Simulation summary

formula; symmetry; case; experiment; theory; remark; result
natisite-type lithium vanadyl silicate; -; -; -; DFT-r2SCAN; -; calculated smallest direct gap 1.71 eV
Au₃Ag₃Sn₂; Pmm2; at 5 GPa; -; DFT-PBEsol; -; "a-axis lattice constant 2.978 Å; lattice constant b 9.267 Å; c-axis length 5.227 Å; ρ_calc 13.26 g/cm3; average distance from each atom to its closest neighbor 2.844 Å; minimum first-shell coordination distance d_min of Sn 2.950 Å"
L12 AuCu3; Pm-3m; at 8 GPa; -; DFT-PBEsol; without LO-TO splitting; top zone-centre optical mode 250 cm⁻¹
BaSrRh₂Sn₂; P4/nmm; -; -; DFT-r2SCAN; -; average volume per atom 28 Å³ per atom
BN; F-43m; -2% biaxial strain in the (001) plane; "unstrained BN (cubic, F-43m): Poisson's ratio = 0.15; unstrained BN (zinc blende, F-43m): longitudinal speed of sound = 16420 m/s (average calculated from measured elastic moduli); unstrained BN (zincblende, F-43m): transverse speed of sound = 10780 m/s (orientational average, from measured elastic moduli), Debye temperature = 1700 K (derived from infrared spectrum, infrared spectroscopy)"; DFT-PBEsol; -; "ν (Hill average) 0.139; vL (polycrystal) 16.44 km s⁻¹; polycrystalline transverse sound velocity 10.64 km s⁻¹; ΘD (elastic) 1948 K"
RuCo₃GeSi₃; R3; -0.75% biaxial strain in the (0001) plane; -; DFT-PBEsol; -; magnetic moment per atom 0.1 Bohr magnetons per atom
Na₃YV₂O₈; P3̄m1; -; -; r2SCAN+rVV10; -; average volume per atom 14 Å³ per atom
B1 tantalum monocarbide; -; -; volume = 11.04 Å³/atom (diffraction); PET-MAD-S 1.6 (machine-learned potential); -; average volume per atom 11 Å³ per atom
K3TbCl6; R3; -; -; DFT-r2SCAN; -; "hydrostatic charge constant (dh) 6.2 pC/N; lowest principal piezoelectric d coefficient (E ∥ polar axis) -4.1 pC/N; max. piezoelectric shear coefficient d_shear 14.4 pC/N; k²_max (thickness-shear mode) 2.1 %"
K₃CuC₄; P4₂/mcm; -; -; DFT-r2SCAN; -; average volume per atom 25 Å³ per atom
BeAl₂SeS₃; Pnma; -; -; r2SCANh; -; magnetic moment per atom 0.0 Bohr magnetons per atom
SrMnGe; P4/nmm; transition: Néel; -; r2SCAN fit to orders; -; "molecular-field Néel point (fit to ordered spin states) 984 K; Weiss constant from a fit to ordered spin states -1277 K; spin-wave bandwidth from exchange constants fitted to magnetic orderings 111 meV; magnon velocity from energy mapping 20.2 km s⁻¹"